{"compound": "ceria (CeO2)", "space_group": "Fm-3m", "method": "SevenNet-0 (machine-learned potential)", "volume [Å³/atom]": 13.6, "experiment": "volume 13.19 Å³/atom (295 K, diffraction)"}
{"compound": "TaNb₂Si₂", "space_group": "No. 127", "method": "r2SCAN", "electrons per atom (filled shells, Ta 5d)": 4.0, "band centre from the Fermi level (filled shells, Ta 5d) [eV]": -2.68, "electrons per atom (filled shells, Nb 4d)": 4.5, "band centre from the Fermi level (filled shells, Nb 4d) [eV]": -3.07, "electrons per atom (filled shells, Si 3p)": 2.8, "band centre from the Fermi level (filled shells, Si 3p) [eV]": -4.39}
{"compound": "chromium thiobromide (CrSBr)", "space_group": "No. 59", "method": "LDA", "volume [Å³/atom]": 20.6}
{"compound": "amorphous As₁₄Se₅₉Te₂₇", "method": "r2SCAN+rVV10", "remark": "a learned potential made the glass", "density [g/cm³]": 4.79}
{"compound": "rock-salt NaH(100)/cubic TlBr(110)", "method": "r2SCAN+rVV10", "work of separation [J/m²]": 0.32, "shortest distance across [Å]": 2.62, "interface dipole [eV]": -0.84}
{"compound": "C₇H₅Cl₆OSb", "space_group": "No. 11", "method": "r2SCAN+rVV10", "volume [Å³/atom]": 16.1, "experiment": "volume 16.57 Å³/atom (123 K, diffraction)"}
{"compound": "Sc₃Zn₉Ga₂", "space_group": "No. 71", "method": "r2SCAN", "unscreened plasma energy of free electrons [eV]": 4.31, "least unscreened plasma energy over polarisations [eV]": 3.87, "lowest plasmon [eV]": 13.62, "plasmonic quality −ε1/ε2 at 633 nm": 0.15, "sunlight absorbed by an opaque piece [%]": 39, "daylight through a 10 nm film [%]": 24}
{"compound": "La3AlO6", "space_group": "R-3", "system": "at 9 GPa", "method": "PBEsol", "hole mass (harmonic mean over directions) [m_e]": 1.289}
{"compound": "Ba2Ag4AuZn3", "space_group": "P-4m2", "method": "r2SCAN", "permittivity at 633 nm (ε1)": -11, "permittivity at 633 nm (ε2)": 20}
{"compound": "(010) Ge₄Se₃S surface", "space_group": "No. 31", "system": "Ge₂Se₂ termination above Ge₂SeS, from the bulk band edges", "method": "r2SCAN", "surface electron affinity [eV]": 3.52}
{"compound": "Th₂B₂C₃", "space_group": "No. 58", "system": "mobile holes (h⁺)", "method": "HSE06 + SOC", "Seebeck coefficient at 600 K (doping 1e+18 per cm³) [μV/K]": -21, "Seebeck coefficient at 600 K (doping 1e+19 per cm³) [μV/K]": -21, "Seebeck coefficient at 600 K (doping 1e+20 per cm³) [μV/K]": -21, "Seebeck coefficient at 600 K (doping 1e+21 per cm³) [μV/K]": -15}
{"compound": "(0001) CoMoF₆ surface", "space_group": "No. 148", "system": "3 F termination above Mo, from the bulk band edges", "method": "HSE06", "surface ionization energy [eV]": 8.01}
{"compound": "FePdCu", "space_group": "No. 11", "method": "r2SCAN", "magnetisation [T]": 0.99, "spin polarisation at Fermi level [%]": -36}
{"compound": "Mg₂Ga₂Al", "space_group": "No. 127", "method": "r2SCAN", "plasma frequency [eV]": 7.27, "rms Fermi velocity [×10⁵ m/s]": 10.7, "resistivity times mean free path [×10⁻¹⁶ Ω m²]": 10.4, "lowest plasma frequency [eV]": 7.03, "highest plasma frequency [eV]": 7.71, "resistivity times mean free path along best axis [×10⁻¹⁶ Ω m²]": 9.80}
{"compound": "Pb₇GdTh₈SeCl₄₇", "space_group": "No. 1", "method": "HSE06", "calculated band gap [eV]": 4.31}
{"compound": "cadmium hexacyanoosmate(II) (Cd₂Os(CN)₆)", "space_group": "No. 162", "system": "mobile holes (h⁺)", "method": "r2SCAN + SOC", "Seebeck coefficient at 900 K (doping 1e+18 per cm³) [μV/K]": 726, "Seebeck coefficient at 900 K (doping 1e+19 per cm³) [μV/K]": 528, "Seebeck coefficient at 900 K (doping 1e+20 per cm³) [μV/K]": 332, "Seebeck coefficient at 900 K (doping 1e+21 per cm³) [μV/K]": 152}
{"compound": "Ni₃HfO₅", "space_group": "No. 14", "method": "r2SCAN+U", "formation energy [eV/atom]": -2.06}
{"compound": "IrAsS₃", "space_group": "No. 1", "method": "r2SCAN+rVV10", "calculated least direct gap [eV]": 0.34}
{"compound": "La₂Pd₃Ga₄Si", "space_group": "No. 115", "method": "r2SCAN", "electrons per atom (filled shells, La 5d)": 2.0, "band centre from the Fermi level (filled shells, La 5d) [eV]": -2.43, "electrons per atom (filled shells, La 4f)": 0.2, "band centre from the Fermi level (filled shells, La 4f) [eV]": -1.79, "electrons per atom (filled shells, Pd 4d)": 9.2, "band centre from the Fermi level (filled shells, Pd 4d) [eV]": -3.44}
{"compound": "La₃YTe₆", "space_group": "No. 148", "method": "r2SCAN+rVV10", "electrons per atom (filled shells, Te 5p)": 4.6, "band centre from the valence band top (filled shells, Te 5p) [eV]": -1.81}
{"compound": "CuAuSn", "space_group": "No. 139", "method": "PBEsol", "formation energy [eV/atom]": -0.13}
{"compound": "LaZnIn", "space_group": "No. 186", "system": "Mg_Zn, 1 in 8", "method": "r2SCAN", "density of states within about 0.4 eV of the Fermi level [states/eV per atom]": 0.272}
{"compound": "CaMg₂S₃", "space_group": "No. 164", "system": "at 300 K", "method": "r2SCAN", "lattice thermal conductivity [W/(m K)]": 8.5, "isotopically pure lattice thermal conductivity [W/(m K)]": 8.8, "lattice thermal conductivity in 100 nm grains [W/(m K)]": 6.6, "lattice thermal diffusivity [mm²/s]": 4.3, "isochoric heat capacity [MJ/(m³ K)]": 1.95, "heat capacity weighted anharmonic linewidth percent of frequency": 1.4}
{"compound": "magnesium ditantalate (MgTa₂O₆)", "space_group": "No. 60", "system": "Ti_Ta, in the growth that favours it most", "method": "r2SCAN with HSE06 band edges", "formation energy with Fermi level in mid gap [eV]": 0.16}